Simulation summary

r²SCAN run on cubic BaCo4As12 (space group Im-3) finished: E above hull = 58 meV atom⁻¹, atomization energy per atom = 3.61 eV/atom, D(E_F) = 0.30 per eV per atom, bare Sommerfeld coefficient = 12.1 mJ/(mol K²), calculated density = 7.19 g cm⁻³
r²SCAN run on tetragonal Mg6PdZn (space group I4/mmm) finished: E above hull = 36 meV atom⁻¹, atomization energy per atom = 2.19 eV/atom, D(E_F) = 0.31 per eV per atom, bare Sommerfeld coefficient = 5.84 mJ/(mol K²), calculated density = 3.42 g cm⁻³
r²SCAN run on cubic Ra2EuTeO6 (space group Fm-3m) finished: E above hull = 0.0 meV atom⁻¹, atomization energy per atom = 4.95 eV/atom, D(E_F) = 0.10 per eV per atom, bare Sommerfeld coefficient = 2.4 mJ/(mol K²), calculated density = 8.38 g cm⁻³, SOC-corrected formation energy = -2.495 eV/atom
r²SCAN+rVV10, quasi-harmonic to first order, at constant pressure, with the electrons' part, if any run on CuAu-ordered InAlAs2 (space group P-4m2) finished: heat capacity at constant pressure at 300 K (r2SCAN) = 92.0 J/(mol K)
r²SCAN+rVV10 run on Se-Te-Si-Ge glass (22 at.% Te, 18 at.% Si and 13 at.% Ge, balance Se) (remark: a learned potential made the glass) finished: vibrational entropy at 300 K = 4.73 k_B per atom, zero-point energy = 31.8 meV atom⁻¹
r²SCAN run on triclinic La5Co3 (space group P-1) finished: E above hull = 95 meV atom⁻¹, atomization energy per atom = 4.20 eV/atom, D(E_F) = 0.80 per eV per atom, bare Sommerfeld coefficient = 15.12 mJ/(mol K²), calculated density = 6.80 g cm⁻³
r²SCAN run on orthorhombic TaCrP (space group Pnma) finished: vibrational contribution to the entropy at 50 K = 4.2 J/(mol K), vibrational contribution to the entropy at 100 K = 18.9 J/(mol K), vibrational contribution to the entropy at 200 K = 49.8 J/(mol K), vibrational contribution to the entropy at 298 K = 73.8 J/(mol K), vibrational contribution to the entropy at 600 K = 122.4 J/(mol K), vibrational contribution to the entropy at 1000 K = 159.6 J/(mol K)
r²SCAN, harmonic, at constant volume run on orthorhombic IrOs2Te6 (space group Pnma), element: Te finished: lattice specific heat at 298 K in the harmonic approximation (r2SCAN) = 214.2 J/(mol K)
a learned potential, quasi-harmonic to first order, at constant pressure, on a structure that the potential relaxed and DFT didn't run on Cu2Ag6Zn3Si2 (space group Pmma) finished: heat capacity at constant pressure at 300 K by a learned potential = 318 J/(mol K)
r²SCAN run on cubic ScMgAuGa (space group F-43m) finished: E above hull = 28 meV atom⁻¹, atomization energy per atom = 3.64 eV/atom, D(E_F) = 0.29 per eV per atom, bare Sommerfeld coefficient = 2.80 mJ/(mol K²), calculated density = 7.65 g cm⁻³, SOC-corrected formation energy = -0.649 eV/atom
r²SCAN run on rhombohedral BaAl2O(BO3)2 (space group R32) finished: isochoric heat capacity C_V at T = 50 K = 42 J/(mol K), isochoric heat capacity C_V at T = 100 K = 85 J/(mol K), isochoric heat capacity C_V at T = 200 K = 146 J/(mol K), isochoric heat capacity C_V at T = 298 K = 187 J/(mol K), isochoric heat capacity C_V at T = 600 K = 251 J/(mol K), isochoric heat capacity C_V at T = 1000 K = 278 J/(mol K)
PBEsol+DMFT run on tetragonal CaMnRhP2 (space group I-4m2) finished: γ = 6.580 mJ/(mol K²)
r²SCAN run on ZrAgInSn (space group Pmmm) finished: E above hull = 52 meV atom⁻¹, atomization energy per atom = 3.84 eV/atom, D(E_F) = 0.35 per eV per atom, bare Sommerfeld coefficient = 3.32 mJ/(mol K²), calculated density = 8.56 g cm⁻³, SOC-corrected formation energy = -0.285 eV/atom
PBEsol+DMFT run on tetragonal CaRh2Ge2 (space group I4/mmm) finished: γ = 3.800 mJ/(mol K²)
r²SCAN run on tetragonal YbCoIn5 (space group P4/mmm) finished: E above hull = 0.0 meV atom⁻¹, atomization energy per atom = 2.96 eV/atom, D(E_F) = 0.35 per eV per atom, bare Sommerfeld coefficient = 5.81 mJ/(mol K²), calculated density = 8.68 g cm⁻³, SOC-corrected formation energy = -0.289 eV/atom [experiment: Sommerfeld coefficient 11.62 mJ/(mol K²) (at a low temperature, from the heat capacity, on a single crystal)]
r²SCAN run on cubic Cu7Ga (space group Fm-3m) finished: E above hull = 3 meV atom⁻¹, atomization energy per atom = 3.82 eV/atom, D(E_F) = 0.25 per eV per atom, bare Sommerfeld coefficient = 4.72 mJ/(mol K²), calculated density = 9.06 g cm⁻³
r²SCAN run on monoclinic Mg3Ir4Al7 (space group C2/m) finished: E above hull = 75 meV atom⁻¹, atomization energy per atom = 4.86 eV/atom, D(E_F) = 0.31 per eV per atom, bare Sommerfeld coefficient = 10.4 mJ/(mol K²), calculated density = 7.40 g cm⁻³, SOC-corrected formation energy = -0.650 eV/atom
PET-OMAD-S (machine-learned potential) run on rhombohedral CaAl2As2 (space group R-3m) finished: lowest zone-center optical phonon frequency (negative if imaginary) = 91.09 cm^-1, average linear thermal expansion coefficient at 300 K = 8.601 ×10⁻⁶ K⁻¹, linear thermal expansion coefficient perpendicular to the c axis at 300 K = 9.109 ×10⁻⁶ K⁻¹, linear expansion coefficient α_∥c at 300 K = 7.585 ×10⁻⁶ K⁻¹, average Grüneisen parameter at 300 K = 0.916, isobaric heat capacity at 300 K = 115.10 J/(mol K)
r²SCAN run on inverse perovskite Sr3SnO finished: average linear thermal expansion coefficient at 300 K = 14.85 ×10⁻⁶ K⁻¹, average Grüneisen parameter at 300 K = 1.511, isobaric heat capacity at 300 K = 120.95 J/(mol K), entropy (298.15 K) = 194.40 J/(mol K)
GGA-PBEsol run on orthorhombic TaH (space group Cccm) finished: lowest zone-center optical phonon frequency (negative if imaginary) = 110.3 cm^-1, average linear thermal expansion coefficient at 300 K = 4.953 ×10⁻⁶ K⁻¹, average Grüneisen parameter at 300 K = 1.490, isobaric heat capacity at 300 K = 26.38 J/(mol K), entropy (298.15 K) = 38.46 J/(mol K)
r²SCAN run on tetragonal La2MgPd4Ge3 (space group P-4m2) finished: E above hull = 33 meV atom⁻¹, atomization energy per atom = 4.63 eV/atom, D(E_F) = 0.45 per eV per atom, bare Sommerfeld coefficient = 10.6 mJ/(mol K²), calculated density = 7.95 g cm⁻³
a learned potential, harmonic, on a structure that the potential relaxed and DFT didn't run on monoclinic Na4CaFe3P4O16 (space group Pm) finished: upper-to-lower edge frequency ratio of the lowest phonon band gap (machine-learning potential, 1 if no gap) = 1.04, zero-point vibrational energy (ZPVE) from a machine-learning interatomic potential = 81.6 meV atom⁻¹, vibrational entropy at 298 K by a learned potential = 524 J/(mol K)
r²SCAN+rVV10 run on monoclinic Y6BiAs3P2 (space group C2/m) finished: E above hull = 41 meV atom⁻¹, atomization energy per atom = 5.43 eV/atom, D(E_F) = 0.10 per eV per atom, bare Sommerfeld coefficient = 2.9 mJ/(mol K²), calculated density = 5.71 g cm⁻³, SOC-corrected formation energy = -1.693 eV/atom
PBEsol+DMFT run on orthorhombic Zr2CoNi (space group Amm2) finished: γ = 8.980 mJ/(mol K²)